Simulation summary

With HSE06, we obtain for CaLa2Te4 (I-42d) a calculated band gap of 1.83 eV.
Calculations on C6H16ClN (P31c) (at 1 GPa) with CHGNet 0.3.0+D3(BJ) (machine-learned potential) yield a volume of 7.4 Å³/atom. As measured, C6H16ClN (P31c) at ambient pressure has a volume of 8.60 Å³/atom (120 K, diffraction).
Calculations on the N(Se) defect in Zn2SeS (P3m1) with r²SCAN with HSE06 band edges yield a transition level above valence band (0/-1) of 0.13 eV and a transition level below conduction band (0/-1) of 2.53 eV.
Calculations on Mn5Ti3O16 (Cm) with r²SCAN+U yield an effective density of valence states at 300 K of 5.2e+20 per cm³, a distance to the next valence band of its spin of 0.02 eV and a distance to the valence top of the other spin of 0.06 eV.
Calculations on Nb2Te9 (C2/c) with r²SCAN+D3(BJ) yield a formation energy of -0.32 eV/atom.
Calculations on SrZnIn3 (Cmcm) with r²SCAN yield a shear modulus of 26.9 GPa, a Young's modulus of 67.7 GPa, a Poisson ratio of 0.26, a density of 6.36 g/cm³, a hydrostatic bulk modulus of 46.4 GPa and a universal anisotropy index of 0.08.
Calculations on Pd8BBi2 (C2/m) with r²SCAN yield an interband ε2 (3 eV) of 11 and an interband ε2 (5 eV) of 7.4.
Calculations on C12H8O4S4 (C222_1) (under biaxial strain of +1.2% in the (001) plane) with HSE06+D3(BJ) yield a calculated band gap of 2.50 eV.
With r²SCAN, we obtain for Hf2ZrNi4Bi2Sb2 (I-42m) an electron mass (in the ab plane) of 1.3 m_e and an electron mass (along c) of 0.43 m_e.
Calculations on n-type carriers in MoSeS (P-3m1) with HSE06+SOC yield a highest power factor over relaxation time (300 K) of 27 ×10¹⁰ W/(m K² s), a highest power factor over relaxation time (600 K) of 66 ×10¹⁰ W/(m K² s) and a highest power factor over relaxation time (900 K) of 92 ×10¹⁰ W/(m K² s).
Calculations on Sn2GePb5 (Pm) (+4.5% equibiaxial strain in (001), other strain components zero) with PBEsol yield a lowest optical phonon at the zone centre (negative if imaginary) of 19.00 cm⁻¹.
With HSE06, we obtain for La3AsS2 (Immm) a calculated band gap of 0.00 eV.
Calculations on the neutral V(Se) defect (site 2 of 2) in Sn4S3Se2Te3 (P3m1) (supercell size: 36 atoms) with LDA yield a density of states within about 0.4 eV of the Fermi level of 0.294 states/eV per atom.
With r²SCAN+rVV10, we obtain for CsNaZnTe2 (C2/c) an electron mass (along c) of 0.32 m_e, an electron mass (normal to the bc plane) of 0.39 m_e and an electron mass (along b) of 0.55 m_e.
Calculations on BaCaZn2Al2 (P-3m1) with PBEsol yield a bulk modulus of 45 GPa.
With r²SCAN, we obtain for SrScO(AsO4) (C2/c) a hole mass (along c) of 0.45 m_e.